DFT results

compound & symmetry & system & functional & remark & calculated bandgap energy [eV] & experiment \\
\hline
CeU2O7 & C2/m & - & hybrid DFT (HSE06) & - & 1.77 & - \\
Ag2AsOF5 & Imm2 & +2% biaxial strain in the (001) plane & DFT (r2SCAN) & - & 1.80 & - \\
tetragonal CoMn3Ni4 & P4/mmm & - & OFR2 & not the ground state & 0.00 & - \\
MgZn2O3 & I-4m2 & at 10 GPa & hybrid DFT (HSE06) & - & 3.36 & MgZn2O3 (alloy, P63mc): band gap = 3.99 eV (film, optical transmission) \\
rhombohedral Y8GeTe3Se3 & R-3m & - & hybrid DFT (HSE06) & - & 0.00 & - \\
monoclinic Li2In2GeSe6 & Cc & - & G0W0 with spin-orbit coupling & - & 2.64 & band gap = 2.3 eV (powder) \\
tetragonal Hf2Ge & I4/mcm & +1% uniaxial strain along [110], other dimensions held & DFT (r2SCAN) & - & 0.00 & unstrained Hf2Ge (I4/mcm): band gap = 0 eV (metallic, no gap) \\
monoclinic PaUO5 & C2/c & - & DFT (r2SCAN) & - & 1.37 & - \\
rhombohedral FeCoGe2 & R-3m & - & DFT (r2SCAN) & - & 0.00 & - \\
orthorhombic B3PAsSb & Imm2 & - & B1WC & - & 1.36 & - \\
TlH2I & Pmmn & - & r2SCAN+rVV10 & - & 3.23 & - \\
rhombohedral ThHBr2 & R3m & - & hybrid DFT (HSE06) & - & 0.00 & - \\